First-principles data

LDA gives MoPt₂ [Immm] (biaxially strained by -2% in the (010) plane) an electronic DOS in a window of about ±0.2 eV centered on the Fermi energy of 0.611 states/eV per atom and a mean Fermi velocity ⟨v_F⟩ of 5.472 10⁵ m/s. SOGGA11 gives V₄W₅ [C2/m] an electronic DOS in a window of about ±0.2 eV centered on the Fermi energy of 0.704 states/eV per atom. vdW-DF3-opt2 predicts that NbRuIrMo [Pmmm] has an electronic DOS in a window of about ±0.2 eV centered on the Fermi energy of 1.020 states/eV per atom and a mean Fermi velocity ⟨v_F⟩ of 5.331 10⁵ m/s. r2SCAN predicts that HfTiMoNi [F4̄3m] has an electronic DOS in a window of about ±0.2 eV centered on the Fermi energy of 0.477 states/eV per atom, a mean Fermi velocity ⟨v_F⟩ of 3.489 10⁵ m/s, a ħω_p (directional average) of 3.314 eV and a ρ_0λ averaged over transport directions of 17.70 10⁻¹⁶ Ω m². PBEsol predicts that the (110) surface of CuPtSb [F-43m] (10.7 Å film) has an electronic DOS in a window of about ±0.2 eV centered on the Fermi energy of 0.560 states/eV per atom. LDA gives CaMn₂P₂ [I4/mmm] (biaxially strained by +1% in the (001) plane) an electronic DOS in a window of about ±0.2 eV centered on the Fermi energy of 0.794 states/eV per atom, a spin polarization ratio near the Fermi energy of -24.94 % and a maximum site-projected spin moment of 0.804 μ_B. Measurements on CaMn2P2 (P-3m1) find an ordered moment of 4.2 μB (for Mn, give or take 0.5, at a low temperature, by neutron diffraction, on a single crystal). r2SCAN gives the (100) Ca₂In₃ surface [Fdd2] (thickness t = 8.1 Å) an electronic DOS in a window of about ±0.2 eV centered on the Fermi energy of 0.539 states/eV per atom. rSCAN gives L12 Pt₃Pb [Pm3̄m] an electronic DOS in a window of about ±0.2 eV centered on the Fermi energy of 0.275 states/eV per atom and a mean Fermi velocity ⟨v_F⟩ of 3.014 10⁵ m/s. r²SCAN+D3(BJ) gives Pd₅SnSe₂ [I4/mmm] (biaxially strained by -3% in the (001) plane) an electronic DOS in a window of about ±0.2 eV centered on the Fermi energy of 0.322 states/eV per atom, an E(ε) − E(0) of 16.85 meV atom⁻¹ and a mean in-plane stress (negative in compression) of -5.777 GPa. AM05 gives CoNi₂Sn₃ [P3̄m1] (at the lattice parameters of CoNi₂Al₃) an electronic DOS in a window of about ±0.2 eV centered on the Fermi energy of 0.258 states/eV per atom. LDA predicts that La4Sc2O [I4/mmm] has an electronic DOS in a window of about ±0.2 eV centered on the Fermi energy of 1.293 states/eV per atom. BLYP gives the (100) ZrIrPtZn surface [I4̄m2] (thickness t = 8.2 Å) an electronic DOS in a window of about ±0.2 eV centered on the Fermi energy of 0.627 states/eV per atom. AM05 predicts that the (101̄0) Ti₆Ga₂As surface [P6̄2m] (thickness t = 12.1 Å) has an electronic DOS in a window of about ±0.2 eV centered on the Fermi energy of 1.138 states/eV per atom. PBEsol predicts that WC₂ [R3̄m] (at the lattice parameters of WB₂) has an electronic DOS in a window of about ±0.2 eV centered on the Fermi energy of 0.342 states/eV per atom and a mean Fermi velocity ⟨v_F⟩ of 7.413 10⁵ m/s. PBEsol gives La₂PdSb₂ [P6₃/mmc] (under 1.5 GPa pressure) an electronic DOS in a window of about ±0.2 eV centered on the Fermi energy of 0.211 states/eV per atom. PBEsol gives TaNbAu [P4/nmm] (on the lattice of TaNbPd) an electronic DOS in a window of about ±0.2 eV centered on the Fermi energy of 0.677 states/eV per atom, a ħω_p (directional average) of 5.013 eV, an unscreened plasma energy in the basal plane of 5.154 eV, a Drude plasma energy ħω_p along the c axis of 4.717 eV, a ρ_0λ averaged over transport directions of 10.30 10⁻¹⁶ Ω m² and a ρλ figure of merit for basal-plane transport of 9.578 10⁻¹⁶ Ω m². PBEsol gives TaHfInC [P3̄m1] an electronic DOS in a window of about ±0.2 eV centered on the Fermi energy of 0.267 states/eV per atom, a G_Hill of 109.4 GPa, a polycrystalline Young's modulus (Hill) of 268.5 GPa, an elastic modulus C11 of 317.1 GPa, an elastic modulus C12 of 81.46 GPa and an elastic modulus C13 of 99.02 GPa. HSE06 predicts that Zr₈W [I4/mmm] (biaxially strained by +0.5% in the (001) plane) has an electronic DOS in a window of about ±0.2 eV centered on the Fermi energy of 1.272 states/eV per atom. WC gives the (010) CoMnS₃ surface [P2₁/m] (thickness t = 9.8 Å) (remark: doubtful) an electronic DOS in a window of about ±0.2 eV centered on the Fermi energy of 0.587 states/eV per atom, a spin polarization ratio near the Fermi energy of -7.29 % and a maximum site-projected spin moment of 2.251 μ_B. r2SCAN predicts that Sc₂GeCl₂ [R3̄m] has an electronic DOS in a window of about ±0.2 eV centered on the Fermi energy of 0.152 states/eV per atom. SCAN+rVV10 predicts that CaMgPd2Si2 [P-3m1] (+1% uniaxial strain along [11-20]) has an electronic DOS in a window of about ±0.2 eV centered on the Fermi energy of 0.380 states/eV per atom. PBEsol gives TaPt [P4/mmm] an electronic DOS in a window of about ±0.2 eV centered on the Fermi energy of 0.554 states/eV per atom, a mean Fermi velocity ⟨v_F⟩ of 6.312 10⁵ m/s, a G_Hill of 130.8 GPa, a polycrystalline Young's modulus (Hill) of 338.2 GPa, an elastic modulus C11 of 504.1 GPa and an elastic modulus C12 of 107.3 GPa. r2SCAN predicts that Co₃PdNi₄ [C2/m] has an electronic DOS in a window of about ±0.2 eV centered on the Fermi energy of 0.882 states/eV per atom, a spin polarization ratio near the Fermi energy of -70.96 % and a maximum site-projected spin moment of 1.957 μ_B. r2SCAN gives AuGe₄ [Ccce] (biaxially strained by +1.2% in the (010) plane) an electronic DOS in a window of about ±0.2 eV centered on the Fermi energy of 0.375 states/eV per atom. PBEsol predicts that Nb2Co [I4/mcm] has an electronic DOS in a window of about ±0.2 eV centered on the Fermi energy of 0.890 states/eV per atom, a ħω_p (directional average) of 3.660 eV, an unscreened plasma energy in the basal plane of 3.645 eV, a Drude plasma energy ħω_p along the c axis of 3.691 eV, a ρ_0λ averaged over transport directions of 12.60 10⁻¹⁶ Ω m² and a ρλ figure of merit for basal-plane transport of 13.09 10⁻¹⁶ Ω m². optB88-vdW predicts that the (101̄0) Y₆GaSn₂ surface [P6̄2m] (thickness t = 14.2 Å) has an electronic DOS in a window of about ±0.2 eV centered on the Fermi energy of 1.502 states/eV per atom. WC predicts that RuPt₂NiAl₄ [Cmmm] (biaxially strained by +2% in the (010) plane) has an electronic DOS in a window of about ±0.2 eV centered on the Fermi energy of 0.460 states/eV per atom. vdW-DF3-opt2 gives Hf₃AlN₂ [Immm] an electronic DOS in a window of about ±0.2 eV centered on the Fermi energy of 0.298 states/eV per atom. AM05 predicts that Ti₅Ga [Cmmm] has an electronic DOS in a window of about ±0.2 eV centered on the Fermi energy of 1.254 states/eV per atom. vdW-DF predicts that CrIr₄Rh₂Pd [P4̄m2] has an electronic DOS in a window of about ±0.2 eV centered on the Fermi energy of 1.003 states/eV per atom, a spin polarization ratio near the Fermi energy of 7.48 % and a maximum site-projected spin moment of 1.175 μ_B. r2SCAN predicts that HgSnSTe [P2₁/m] has an electronic DOS in a window of about ±0.2 eV centered on the Fermi energy of 0.284 states/eV per atom. PBEsol predicts that Nb₅Mn [P4/mmm] (+1% [100] uniaxial strain) has an electronic DOS in a window of about ±0.2 eV centered on the Fermi energy of 0.942 states/eV per atom, an E(ε) − E(0) of 0.856 meV atom⁻¹ and a σ (uniaxial, tension positive) of 1.841 GPa.